DFT results

Crystal  Symmetry  Case  experimental value  Method  Result
D024 TiPd3  P63/mmc  -  -  WC  density of states within about 0.4 eV of the Fermi level 0.491 states/eV per atom
RuRhCo  I4mm  neutral Co-on-Rh antisite, 27-atom cell  -  r²SCAN  density of states within about 0.4 eV of the Fermi level 1.186 states/eV per atom; spin polarisation near the Fermi level -8.22 %; net spin moment of the cell 21.8 μB; largest spin moment on one atom 1.980 μB
pyrochlore Lu2O7V2  Fd-3m, no. 227  at a pressure of 3 GPa  Lu2O7V2 (Fd-3m) at ambient pressure: ordered moment 0.97 μB (powder, for V, 5 K, SQUID saturation moment per V)  revTPSS  density of states within about 0.4 eV of the Fermi level 0.302 states/eV per atom; spin polarisation near the Fermi level 99.25 %; largest spin moment on one atom 0.979 μB
Ge3Mn2Pd2SiSr2  C2, no. 5  -  -  r²SCAN  density of states within about 0.4 eV of the Fermi level 0.415 states/eV per atom; spin polarisation near the Fermi level 20.25 %; highest zone-centre vibration of the computed cell 297.1 cm⁻¹; largest spin moment on one atom 3.825 μB; energy of mixing from SrPdMnGe2 and SrPdMnSi2 in the I-4m2 structure -1.615 meV/atom
ScBi (scandium bismuthide)  R-3m, no. 166  in the AmBi lattice  -  PBEsol+SOC  density of states within about 0.4 eV of the Fermi level 0.344 states/eV per atom
B20 AlPt  -  palladium-for-aluminum substitution, 1 out of 16  -  AM05  density of states within about 0.4 eV of the Fermi level 0.331 states/eV per atom
Al3Ni2Sc  P63/mmc, no. 194  neutral aluminum-site vacancy (4-fold site), supercell of 48 atoms  -  HSE  density of states within about 0.4 eV of the Fermi level 0.290 states/eV per atom
CoCu2  Cmcm, no. 63  -  -  GGA-PBEsol  density of states within about 0.4 eV of the Fermi level 0.980 states/eV per atom; spin polarisation near the Fermi level -63.66 %; largest spin moment on one atom 1.520 μB